Calculations on S3Se3Sn2Zr in P3m1 with r²SCAN+D3(BJ)-ATM yield a softest optical mode frequency at q = 0 (negative if unstable) of 18.49 cm^-1.
With r²SCAN+D3(BJ), we obtain for Cu2TeI6 in R-3 a softest optical mode frequency at q = 0 (negative if unstable) of 35.00 cm^-1.
With HSE06, we obtain for Ir3NbSi4 in R3 a softest optical mode frequency at q = 0 (negative if unstable) of 100.9 cm^-1.
With PBEsol, we obtain for Cd3SeSnTe3 in R3m (on the lattice of Cd3ZnSeTe3) a softest optical mode frequency at q = 0 (negative if unstable) of -31.74 cm^-1.
Calculations on As2Bi2HgIn in Pm (on the lattice of CdHgBi2As2) with PBEsol yield a softest optical mode frequency at q = 0 (negative if unstable) of 36.17 cm^-1.
Calculations on platinum dioxide (PtO2) in P63mc with r²SCAN+D3(BJ) yield a softest optical mode frequency at q = 0 (negative if unstable) of 34.47 cm^-1, a lattice thermal conductivity (κ_xx + κ_yy + κ_zz)/3 at room temperature of 291.6 W/m·K, a κ_L (⊥ c, 300 K) of 435.4 W/m·K and an isotropic average of the lattice thermal conductivity tensor at room temperature in the absence of isotopic disorder of 314.3 W/m·K.
With r²SCAN, we obtain for paratellurite (tellurium dioxide) (-3% biaxial strain in the (110) plane, other dimensions held) a softest optical mode frequency at q = 0 (negative if unstable) of 61.58 cm^-1, a ⟨ε_∞⟩ of 5.322 and a n_∞ (orientational average) of 2.307. Experiment gives unstrained TeO2 (P41212) a refractive index of 2.26 (at 633 nm). Experiment gives unstrained TeO2 (alpha, tetragonal paratellurite, P41212) an electronic permittivity of 5.38 (single crystal, along c, 300 K, FT-IR reflectance).
Calculations on BeCdSSe in Pmn21 with PBEsol yield a softest optical mode frequency at q = 0 (negative if unstable) of 44.95 cm^-1, a ⟨ε_∞⟩ of 6.327 and a n_∞ (orientational average) of 2.515.